First-principles data

orthorhombic Ba3CrO6 [Cmc21, orthorhombic] | r2SCAN meta-GGA | static εr 11.2
tetragonal RbLaSi(CN2)4 [I-4, tetragonal] | r2SCAN meta-GGA | static εr 10.1
cubic MgPo (magnesium polonide) [F-43m, cubic] | DFT-LDA (remark: doubtful) | static εr 9.4
monoclinic KAgZnS2 [P2/c, monoclinic] | r2SCAN meta-GGA | static εr 11.6
monoclinic TaIrSe4 [Cm, monoclinic] | r2SCAN and r2SCAN+rVV10 | static εr 18.0
tetragonal AuScTe2 [P-421m, tetragonal] | r2SCAN and r2SCAN+rVV10 | static εr 24.4
monoclinic BaSe3 (barium triselenide) [Pc, monoclinic] | r2SCAN meta-GGA (remark: doubtful: it relaxed to a cell whose proportions differ from the given one's by over 8%) | static εr 10.2
triclinic MgGaAlSeSTe2 [P1, triclinic] | r2SCAN meta-GGA | static εr 8.8
monoclinic Pd2P2O7 (palladium pyrophosphate) [C2/c, monoclinic] | r2SCAN meta-GGA | static εr 6.3
BaMn(SO4)2 [P321] | r2SCAN+U and HSE06 | static εr 7.6
tetragonal LiLuS2 [I41/amd, tetragonal] | DFT (PBEsol) | static εr 19.2
monoclinic Ca2VN3 [C2/c, monoclinic] | r2SCAN meta-GGA | static εr 16.6
Bi2In4S9 [P-3c1] | r2SCAN meta-GGA | static εr 26.3
chalcopyrite zinc silicon phosphide [I-42d, tetragonal] | HSE06+D3 | static εr 10.4; vs measured: static permittivity 11.52 (average over crystal directions)
orthorhombic Si2CN4 [Aea2, orthorhombic], +1% biaxial strain in the (001) plane | DFT (PBEsol) | static εr 6.7
cubic Na3SbO3 [I-43m, cubic] | r2SCAN meta-GGA | static εr 6.5